DFT results

Formula, Symmetry, System, measured, Method, Remark, Result
Cs2La2OSe3, P3m1, -, -, HSE06 hybrid DFT, -, theoretical minimum direct band gap 2.790 eV; harmonic average of the effective mass of holes over crystal directions 0.997 m_0
Mn3TiP6Te2O24, No. 146, -, -, r2SCAN+U shifted to the HSE06 gap, -, long-wavelength limit of the optical refractive index n_∞ 1.83; high-frequency dielectric constant ε_∞ 3.35; refractive index at 589 nm 1.89; optical anisotropy Δn in the long-wavelength limit 0.069; double refraction for 589 nm light 0.088; Abbe's number 14
Mo2Ru5AlB2, No. 127, -, -, r2SCAN meta-GGA, -, elastic shear modulus 189 GPa; Young's modulus of elasticity 466 GPa; Poisson's ratio 0.23; mass density 10 g/cc; bulk modulus 292 GPa; A_U 0.03
Co3Pt4Cu, P4/mmm, -, -, r2SCAN+rVV10, doubtful: it includes the strain energy of another functional's geometry, E_f -0.2 eV/atom
C16H28CuN2O10S4, P-1, -, -, r2SCAN+rVV10 shifted to the HSE06 gap, -, "theoretical onset energy in excess of the band gap E_g 1.69 eV; E_onset (direct absorption, α = 10/μm) 3.50 eV; α_dir(589 nm) 0.038 per μm; photovoltaic efficiency limit of a 0.5 μm film from direct optical transitions 3.1 %"
PtSnSe3, P-1, P-1 order, -, rev-vdW-DF2, -, E_f -0.3 eV/atom
SrLa2SnC, P4/mmm, -, -, r2SCAN meta-GGA, -, density of states at the Fermi level 0.18 per eV per atom
NbCoZn, No. 189, -, -, r2SCAN meta-GGA, -, average imaginary part of the interband relative permittivity (800–2500 nm) 40
film of CuAlTe2(001) on ZnSnSb2(100), -, -, -, HSE06 hybrid DFT, not checked against measurements, valence band offset (CuAlTe2 relative to ZnSnSb2) -0.32 eV; conduction band offset (CuAlTe2 relative to ZnSnSb2) 1.43 eV
BF2, No. 14, 2 GPa, "BF2 (P21/c): a = 4.826 Å (single crystal, single-crystal X-ray diffraction, on the paper's own axes); BF2 (monoclinic, P21/c) at ambient pressure: density 1.92 g/cm³ (calculated from unit cell)", r2SCAN+D3(BJ), -, a-axis length 4.511 Å; length of lattice vector b 6.153 Å; cell parameter along the c axis 6.150 Å; mass density 2.354 g/cc; mean nearest-neighbour distance 1.321 Å; shortest F–neighbor distance in the first coordination shell 1.318 Å
Ta2O5, Cm, -, "Ta2O5 (phase not stated): longitudinal speed of sound 4.8 km/s (textured polycrystalline sputtered film), transverse speed of sound 2.6 km/s (textured polycrystalline sputtered film)", r2SCAN meta-GGA, -, bulk modulus divided by modulus of rigidity 1.88; v_l 5.56 km s⁻¹; transverse speed of sound 3.10 km s⁻¹; average acoustic velocity 3.46 km s⁻¹; Debye temperature 440 K; theoretical minimum κ_L 1.2 W/mK
Mg6Rh5Bi, No. 71, -, -, r2SCAN meta-GGA, -, plasma energy 4.19 eV; Fermi velocity v_F (rms) 5.93 ×10⁵ m/s; product of resistivity and mean free path 18.5 ×10⁻¹⁶ Ω m²; minimum unscreened plasma frequency 3.49 eV; largest intraband plasma frequency 5.20 eV; ρ_0λ along the best axis 11.8 ×10⁻¹⁶ Ω m²